## tetragonal ZrAs2 (zirconium diarsenide) (space group P4/nmm)
r2SCAN results
E_hull: 25 meV per atom
cohesive energy (E_coh): 4.74 eV atom⁻¹
electronic density of states at the Fermi level N(E_F): 0.34 per eV per atom
unrenormalised electronic heat capacity coefficient: 2.37 mJ/(mol K²)
D_calc: 6.92 g/cm3

## hexagonal PtTbP (space group P-6m2)
r2SCAN results
remark: 4f levels left out
E_hull: 0.0 meV per atom
electronic density of states at the Fermi level N(E_F): 0.37 per eV per atom
unrenormalised electronic heat capacity coefficient: 2.64 mJ/(mol K²)
D_calc: 11.17 g/cm3
spin-orbit-corrected formation energy per atom: -1.512 eV atom⁻¹

## tetragonal Pd2SrGeP (space group I4mm)
PBEsol+DMFT results
electronic heat capacity coefficient: 4.295 mJ/(mol K²)

## glassy 70.1Al2O3–16.8La2O3–13.1HfO2 (mol%)
r2SCAN+rVV10 results
remark: a learned potential made the glass
phonon entropy S_ph (T = 300 K): 1.92 k_B per atom
ZPE: 82.1 meV per atom

## orthorhombic CuIr5Ti6 (space group Immm)
r2SCAN results
E_hull: 28 meV per atom
cohesive energy (E_coh): 6.44 eV atom⁻¹
electronic density of states at the Fermi level N(E_F): 0.89 per eV per atom
unrenormalised electronic heat capacity coefficient: 25.2 mJ/(mol K²)
D_calc: 12.31 g/cm3
spin-orbit-corrected formation energy per atom: -0.802 eV atom⁻¹

## tetragonal Zn2FeV (space group I4/mmm)
r2SCAN results
E_hull: 47 meV per atom
cohesive energy (E_coh): 3.13 eV atom⁻¹
electronic density of states at the Fermi level N(E_F): 0.47 per eV per atom
unrenormalised electronic heat capacity coefficient: 4.48 mJ/(mol K²)
D_calc: 7.49 g/cm3

## Mg2ZnBN3 (space group P63/mmc)
r2SCAN results
S_vib(50 K): 4.9 J/(mol K)
S_vib(100 K): 23.1 J/(mol K)
S_vib(200 K): 70.0 J/(mol K)
S_vib(298 K): 112.7 J/(mol K)
S_vib(600 K): 210.0 J/(mol K)
S_vib(1000 K): 291.9 J/(mol K)

## Mo3N2 (space group R-3m)
r2SCAN results
E_hull: 15 meV per atom
cohesive energy (E_coh): 5.71 eV atom⁻¹
electronic density of states at the Fermi level N(E_F): 0.51 per eV per atom
unrenormalised electronic heat capacity coefficient: 6.00 mJ/(mol K²)
D_calc: 9.36 g/cm3

## orthorhombic Cu6Pd6La (space group Immm)
r2SCAN results
E_hull: 0.0 meV per atom
cohesive energy (E_coh): 4.33 eV atom⁻¹
electronic density of states at the Fermi level N(E_F): 0.30 per eV per atom
unrenormalised electronic heat capacity coefficient: 9.1 mJ/(mol K²)
D_calc: 10.14 g/cm3

## monoclinic Os2La3O10 (space group C2/m)
r2SCAN results
C_v(50 K): 58 J/(mol K)
C_v(100 K): 132 J/(mol K)
C_v(200 K): 237 J/(mol K)
C_v(298 K): 292 J/(mol K)
C_v(600 K): 350 J/(mol K)
C_v(1000 K): 364 J/(mol K)

## rutile SnO2 (space group P42/mnm)
PBEsol results
wavenumber of the lowest-lying optical phonon at the Brillouin zone centre (negative if imaginary): 102.9 cm^-1
average linear thermal expansion coefficient at room temperature: 3.451 ppm/°C
α_⊥c(300 K): 3.162 ppm/°C
CTE ∥ c at room temperature: 4.029 ppm/°C
Grüneisen constant γ at room temperature: 0.754
constant-pressure heat capacity at room temperature: 56.61 J/(mol K)
experiment: linear thermal expansion coefficient 3.76 10⁻⁶/K (295 to 923 K), linear thermal expansion coefficient 4 10⁻⁶/K (rutile, in the basal plane), linear thermal expansion coefficient 3.92 10⁻⁶/K (cassiterite, single crystal, along c, 313 K), Grüneisen parameter 0.88, heat capacity 52.59 J/(mol K) (cassiterite, 298 K)

## GdPt2 (space group Fd-3m)
r2SCAN results
E_hull: 17 meV per atom
cohesive energy (E_coh): 6.27 eV atom⁻¹
electronic density of states at the Fermi level N(E_F): 0.48 per eV per atom
unrenormalised electronic heat capacity coefficient: 3.39 mJ/(mol K²)
D_calc: 16.08 g/cm3
spin-orbit-corrected formation energy per atom: -1.130 eV atom⁻¹
experiment: formation enthalpy -299.9 kJ/mol, or -1.036 eV/atom (powder, direct synthesis calorimetry)

## tetragonal AlZr2Sc (space group I4/mmm)
r2SCAN results
E_hull: 44 meV per atom
cohesive energy (E_coh): 5.01 eV atom⁻¹
electronic density of states at the Fermi level N(E_F): 0.84 per eV per atom
unrenormalised electronic heat capacity coefficient: 7.92 mJ/(mol K²)
D_calc: 4.99 g/cm3

## tetragonal Pt9PdCo2 (space group P4/mmm)
r2SCAN results
E_hull: 0.0 meV per atom
cohesive energy (E_coh): 5.50 eV atom⁻¹
electronic density of states at the Fermi level N(E_F): 0.85 per eV per atom
unrenormalised electronic heat capacity coefficient: 24.1 mJ/(mol K²)
D_calc: 18.63 g/cm3
spin-orbit-corrected formation energy per atom: -0.101 eV atom⁻¹

## Cu4PdS4 (space group I-42m)
r2SCAN results
E_hull: 110 meV per atom
cohesive energy (E_coh): 3.71 eV atom⁻¹
electronic density of states at the Fermi level N(E_F): 0.65 per eV per atom
unrenormalised electronic heat capacity coefficient: 13.86 mJ/(mol K²)
D_calc: 5.35 g/cm3

## ScTiMn4 (space group P4/mmm)
PBEsol+DMFT results
electronic heat capacity coefficient: 28.758 mJ/(mol K²)

## glassy Si64C20H8N8 (ρ = 2.580 g/cm³)
r2SCAN+rVV10 results
remark: a learned potential made the glass
phonon entropy S_ph (T = 300 K): 1.65 k_B per atom
ZPE: 95.5 meV per atom

## B33 NiHf (space group Cmcm)
r2SCAN+DMFT at 600 K with a fixed double counting results
DMFT magnetic-ion character of the band-edge states (lesser of the two edge values, 0 if there is no gap or a broad band defines it): 0.00 %
electronic heat capacity coefficient by DMFT: 2.46 mJ/(mol K²)

## monoclinic Mn2NiTe3 (space group P2_1/m)
r2SCAN+rVV10 results
E_hull: 38 meV per atom
cohesive energy (E_coh): 3.63 eV atom⁻¹
electronic density of states at the Fermi level N(E_F): 0.39 per eV per atom
unrenormalised electronic heat capacity coefficient: 5.46 mJ/(mol K²)
D_calc: 6.21 g/cm3
spin-orbit-corrected formation energy per atom: -0.405 eV atom⁻¹

## cubic InAg4Sc (space group F-43m)
r2SCAN results
E_hull: 88 meV per atom
cohesive energy (E_coh): 3.12 eV atom⁻¹
electronic density of states at the Fermi level N(E_F): 0.11 per eV per atom
unrenormalised electronic heat capacity coefficient: 1.56 mJ/(mol K²)
D_calc: 8.54 g/cm3

## monoclinic Au5Ta (space group C2/m)
r2SCAN results
E_hull: 64 meV per atom
cohesive energy (E_coh): 4.17 eV atom⁻¹
electronic density of states at the Fermi level N(E_F): 0.42 per eV per atom
unrenormalised electronic heat capacity coefficient: 5.88 mJ/(mol K²)
D_calc: 18.29 g/cm3
spin-orbit-corrected formation energy per atom: 0.000 eV atom⁻¹

## hexagonal Al3Pd2Ca (space group P6/mmm)
r2SCAN results
E_hull: 0.0 meV per atom
cohesive energy (E_coh): 4.32 eV atom⁻¹
electronic density of states at the Fermi level N(E_F): 0.34 per eV per atom
unrenormalised electronic heat capacity coefficient: 4.80 mJ/(mol K²)
D_calc: 5.17 g/cm3

## hexagonal Rh2NiSb3 (space group P6_3/mmc)
PET-MAD, harmonic, on a structure that the potential relaxed and DFT didn't results
first phononic band gap edge ratio from a machine-learned interatomic potential (upper/lower, 1 when there is no gap): 1.09
zero-point energy from a machine-learned potential: 25.5 meV per atom
S_vib (298 K, MLIP): 223.8 J/(mol K)

## Ba2SnSbSe5 (space group Cmc21)
r2SCAN+rVV10 results
E_hull: 35 meV per atom
cohesive energy (E_coh): 3.98 eV atom⁻¹
electronic density of states at the Fermi level N(E_F): 0.17 per eV per atom
unrenormalised electronic heat capacity coefficient: 3.69 mJ/(mol K²)
D_calc: 5.52 g/cm3
spin-orbit-corrected formation energy per atom: -1.284 eV atom⁻¹